[r2SCAN+U] Ba₃NpTi₂O₉ in P-3m1, #164: hull distance = 18 meV per atom, calculated density = 6.94 g cm⁻³
[DFT-r2SCAN] ordered W₀.₅Mo₀.₅Si₂ in P4/mmm, #123: Drude plasma energy ħΩ_p = 2.47 eV, square root of the mean-square Fermi velocity = 6.83 ×10⁵ m/s, ρ0λ product = 55.8 ×10⁻¹⁶ Ω m², ωp,min = 2.33 eV, ωp,max = 2.72 eV, product of bulk resistivity and mean free path (ρ0λ) along the optimal axis = 49.0 ×10⁻¹⁶ Ω m²
[DFT-HSE06] (H₃O)₈CuSn₄Cl₂₃·32H₂O in P1, #1: calculated band gap in the presence of spin-orbit coupling = 2.81 eV
[r2SCAN+rVV10] Ba₂CaGa₂As₄ in C2/m, #12: valence-band separation Ev1 − Ev2 = 0.23 eV
[DFT (LDA)] Y₂Se₂Te in Immm, #71 (remark: without LO-TO splitting): highest phonon wavenumber at q = 0 (without LO–TO splitting) = 208 cm⁻¹
[r2SCAN+rVV10] Al₂Si₂O₅(OH)₄ in Cc, #9: Pugh's ratio B/G = 2.09, longitudinal elastic wave velocity (vl) = 5.56 km/s, transverse sound velocity = 3.00 km/s, average sound velocity = 3.35 km/s, Debye temp. = 472 K, glass limit of κ_lat = 1.4 W/mK; vs experiment: Al2Si2O5(OH)4 (P1): Debye temperature 500 K (powder, calorimetric, adiabatic calorimetry); Al2Si2O5(OH)4 (kaolinite, P1): longitudinal speed of sound 5.51 km/s, transverse speed of sound 2.84 km/s
[HSE06 with spin–orbit coupling] AgCuIn₂S₄ in I-42m, #121: intrinsic Saa(600 K) = -612 μV/K, intrinsic Saa(900 K) = -394 μV/K, thermoelectric power of the undoped crystal parallel to the c axis at 600 K = -645 μV/K, thermoelectric power of the undoped crystal parallel to the c axis at 900 K = -415 μV/K
[DFT-r2SCAN] KAg3Mn(CN)6 in P312: avg. Bader charge (K) = 0.88 e, avg. Bader charge (Ag) = 0.47 e, avg. Bader charge (Mn) = 1.62 e, avg. Bader charge (C) = 0.84 e, avg. Bader charge (N) = -1.49 e
[DFT-r2SCAN] Y₂Mg₃Cu₄ in C2/m, #12: dNN(Cu–Cu) = 2.33 angstrom, NN Mg–Cu separation = 2.65 angstrom, NN Y–Cu separation = 2.82 angstrom
[PBEsol+DMFT at 600 K with a fixed double counting, paramagnetic] LiMgNi2Ti8N12 in C2/m, double counting: fixed, bands: pbesol, kelvin: 600: DMFT gap in the paramagnetic phase = 0.0 eV, DMFT quasiparticle mass enhancement m*/mb = 3.21, coefficient of the T-linear electronic heat capacity per formula unit in DMFT = 97.1 mJ/(mol K²), maximum persistent local magnetic moment along one axis in the paramagnetic state (DMFT) = 0.60 μB, largest DMFT instantaneous local moment m_inst along the spin quantisation axis = 1.37 μB
[DFT-HSE06] BeCdGe₂As₄ in I-4, #82: calculated minimum direct energy gap = 1.108 eV
[r2SCAN+U] CuNi₉O₁₀ in P-1, #2: saturation magnetic polarisation Js = 0.064 T
[DFT-r2SCAN] SrSc₂O₄ in Cmcm, #63: DOS effective mass md* of the conduction band = 0.87 m0, Nc at 300 K = 2e+19 cm^-3, E_CB2 − E_CB1 = 0.23 eV, effective mass (holes) = 3.5 m0, valence-band density-of-states effective mass = 5.6 m0, effective valence band density of states (300 K) = 3.3e+20 cm^-3
[r2SCAN+rVV10] orthorhombic Cu₂GeTe₃ (101)/cubic Ge (111) interface (remark: this method failed a lab check: work of separation): W_sep = 1.80 J/m²
[DFT-PBEsol] Ca₂PdZnP₂ in P-6m2, #187: volume = 19.5 Å3/atom
[DFT-r2SCAN] Cu4AgSn in F-43m: Drude plasma energy ħΩ_p = 6.71 eV, square root of the mean-square Fermi velocity = 7.93 ×10⁵ m/s, ρ0λ product = 9.34 ×10⁻¹⁶ Ω m²
[r2SCAN+rVV10 with HSE06 band edges] CaAl2Si2-type BaMg2As2 in P-3m1, Dy on Ba's site, in the growth that favours it most: ΔEf(q = +1) with the Fermi energy at the VBM = -0.45 eV, ΔEf(q = 0) with the Fermi energy at the VBM = 1.19 eV
[DFT-r2SCAN] Ag6ZnIn in P4/mmm: Drude plasma energy ħΩ_p = 7.79 eV, square root of the mean-square Fermi velocity = 12.0 ×10⁵ m/s, ρ0λ product = 10.2 ×10⁻¹⁶ Ω m², ωp,min = 7.62 eV, ωp,max = 8.11 eV, product of bulk resistivity and mean free path (ρ0λ) along the optimal axis = 9.57 ×10⁻¹⁶ Ω m²
[r2SCAN+U+rVV10] Cs₂GaTiCl₆ in Immm, #71: hull distance = 57 meV per atom, calculated density = 3.38 g cm⁻³
[DFT-HSE06] V₂PdCu in P4/mmm, #123: C13 = 132.6 GPa, C33 = 316.5 GPa, C44 = 112.6 GPa, ν (Hill average) = 0.336
[AM05] MgZn3Se4 in P-4m2 (remark: doubtful: it includes the strain energy of another functional's geometry): E_form = -0.79 eV atom⁻¹
[GW (G0W0 from r2SCAN)] SrBi₂O₆ in P-31m, #162: calculated band gap Eg = 3.10 eV; vs experiment: band gap 1.93 eV (PbSb2O6 type)
[r2SCAN+rVV10] Rb2Cd2Te2Se in C2/m: per-atom electron population of the occupied Te(5p) states = 5.1, occupied Te 5p band center relative to the valence band maximum = -1.61 eV, per-atom electron population of the occupied Se(4p) states = 5.3, occupied Se 4p band center relative to the valence band maximum = -1.08 eV
[r2SCAN-L] PdSi in Cmcm, #63: average DOS within approximately ±0.2 eV of the Fermi level = 0.299 states/eV per atom, average vF = 5.407 10⁵ m/s
[r2SCAN+rVV10] Fm-3m YB12(110) on Fm-3m GeTe(110): shortest nearest-neighbour distance across the interface = 2.13 angstrom, interface dipole (ID) = -1.63 eV
[DFT-PBEsol] Sb4GaN4As in I-4m2: reflectivity R(λ = 589 nm) = 56.43 %, refractive index n (λ = 589 nm) = 2.435, optical extinction coefficient at a wavelength of 589 nm = 3.249, refractive index n (λ = 193 nm) = 1.720, optical extinction coefficient at a wavelength of 193 nm = 2.009
[DFT-r2SCAN] Ca₃Pt₂Sn₇ in Cmmm, #65: E_form = -0.58 eV atom⁻¹
[r2SCAN+rVV10] BaC in Amm2, #38: largest atom-resolved magnetic moment = 0.08 μB, saturation magnetic polarisation Js = 0.00 T, abs((N_↑ − N_↓)/(N_↑ + N_↓)) at EF = 0.00 %
[DFT-HSE06] Cs₂BaPaSe₄ in P2/m, #10: calculated Eg^dir = 2.21 eV
[DFT-r2SCAN] KBiHg₂F₈ in Pmmm, #47: unsigned quadrupole coupling constant (QCC) of Bi = 160 MHz, highest Bi NQR frequency = 26.3 MHz
[DFT-r2SCAN] Y₂HfNi₉ in R-3m, #166: ⟨V_Bader⟩(Y) = 14.0 Å3, ⟨V_Bader⟩(Hf) = 14.5 Å3, ⟨V_Bader⟩(Ni) = 13.5 Å3
[DFT-r2SCAN] Na₃LaBi₂S₆ in C2/m, #12: avg. Bader charge (Na) = 0.87 e, avg. Bader charge (La) = 1.92 e, avg. Bader charge (Bi) = 1.38 e, avg. Bader charge (S) = -1.21 e